| Compound | Symmetry | Case | Functional | Compression modulus [GPa] | observed |
|---|---|---|---|---|---|
| Mo4Ir3Rh | I4/mmm | - | DFT (PBEsol) | 330 | - |
| Hf3PAs | Cmcm | - | DFT (PBEsol) | 142 | - |
| zinc-blende boron monophosphide | - | - | BLYP | 148 | bulk modulus 174 GPa (zinc blende, powder, 300 K, XRD in diamond anvil cell) |
| LaScZn4 | P6/mmm | - | r2SCAN meta-GGA | 74 | - |
| TiNb2AlC2 | P63/mmc | on the lattice of TiMo2AlC2 | HSE06 hybrid DFT | 293 | - |
| ordered ZrSSe0.5Te0.5 | P3m1 | - | rVV10 | 34 | - |
| HfRhCu | Cmcm | - | r2SCAN meta-GGA | 178 | - |
| KTlPb2Cl6 | R3 | - | r2SCAN+rVV10 | 18 | - |
| W2Mo | Fmmm | - | r2SCAN meta-GGA | 304 | - |
| Sr2AuAs | Fm-3m | - | r2SCAN+rVV10 | 49 | - |
| Ta3SnC4 | Pm | - | PET-OMat-S (machine-learned potential) | 158 | - |
| LiLaY2TiO7 | P21 | - | r2SCAN meta-GGA | 117 | - |
| Sr2Mg2Ag | C2/c | - | r2SCAN meta-GGA | 26 | - |
| ordered SrIrZn1.5Cd0.5 | Pm | - | MACE-MPA-0 (machine-learned potential) | 53 | - |
| MnBeB3 | Pmn21 | - | r2SCAN meta-GGA | 238 | - |
| SrAg2GeSe2S2 | C2 | - | r2SCAN meta-GGA | 41 | - |
| columbium | P63/mmc | - | r2SCAN meta-GGA | 175 | Nb (Im-3m): bulk modulus 168 GPa (adiabatic) |
| Li2MgZrSeS3 | Pm | - | PET-MAD-S 1.6 (machine-learned potential) | 52 | - |
| Pt6Cu5Si | Cmmm | - | r2SCAN meta-GGA | 218 | - |
| Pd3Hg7 | Immm | - | r2SCAN meta-GGA | 61 | - |
| Ti3Ag | P4/nmm | - | r2SCAN meta-GGA | 112 | - |
| KNaSb2O4 | C2 | - | MACE-MPA-0 (machine-learned potential) | 17 | - |
| MgIn2Te2Se2 | C2 | - | r2SCAN+rVV10 | 30 | - |
| YbBiO2 | R-3m | - | MACE-MPA-0 (machine-learned potential) | 93 | - |
| Yb2PdAuSb2 | P-4m2 | - | r2SCAN meta-GGA | 78 | - |
| Y5ZrAs6 | C2/m | - | r2SCAN meta-GGA | 89 | - |
| FeCoB2 | Pmc21 | - | r2SCAN meta-GGA | 278 | - |
| YZrF7 | P21 | - | r2SCAN meta-GGA | 52 | - |
| CaLa2Ni4Ga2 | C2/m | - | DFT (PBEsol) | 85 | - |
| LaYCu2Ge2 | P-3m1 | - | r2SCAN meta-GGA | 90 | - |
| Ni2HfGe | P63/mmc | - | r2SCAN meta-GGA | 184 | - |
| IrGe | P63/mmc | - | MACE-MPA-0 (machine-learned potential) | 190 | - |